Computed values

According to r2SCAN+rVV10, Sb<sub>2</sub>TeSe<sub>2</sub> in #164 has a static k value of 170.
According to HSE, SrAlGeH in #156 has a theoretical E<sub>g</sub> of 1.2 eV.
At the r2SCAN+rVV10 level, frankdicksonite (barium fluoride) shows a theoretical E<sub>g</sub> of 7.3 eV. When it is measured, the band gap is 10.6 eV (probably a direct gap, at 298 K, by two-photon absorption).
At the HSE level, copper selenophosphate (Cu<sub>3</sub>PSe<sub>4</sub>) in #31 shows a volume per atom of 21 Å³/atom. In the lab, it shows a volume of 20.45 Å³/atom (diffraction).
At the r2SCAN+rVV10 level, Sr<sub>2</sub>CoH<sub>6</sub>I in #166 shows a ΔH<sub>f</sub> of -0.8 eV/atom.
At the r²SCAN level, LiIr in P-6m2 shows a D<sub>calc</sub> of 12.48 g cm⁻³, an atomization energy per atom of 4.61 eV/atom and an electronic density of states at the Fermi level N(E<sub>F</sub>) of 0.537 per eV per atom.
At the rSCAN level, KLiNb2O6 in C2 (+0.8% biaxial strain in the (001) plane) (remark: doubtful) shows a hole effective mass m<sub>h</sub>* harmonically averaged over directions of 1.871 m₀.
At the PET-OMAD-S (machine-learned potential) level, Nb<sub>2</sub>VB<sub>6</sub> in #166 shows a shear modulus (VRH average) of 197.3 GPa, a polycrystalline Young's modulus (Hill) of 466.8 GPa, a maximum zone-centre phonon frequency ω<sub>max</sub> of the modelled cell of 858.8 cm-1, a mixing energy relative to NbB<sub>2</sub> and VB<sub>2</sub> in the P6/mmm structure of 29.66 meV atom⁻¹, a Hill-averaged Poisson ratio of 0.183 and a longitudinal sound velocity v<sub>l</sub> (polycrystalline) of 8.912 km/s.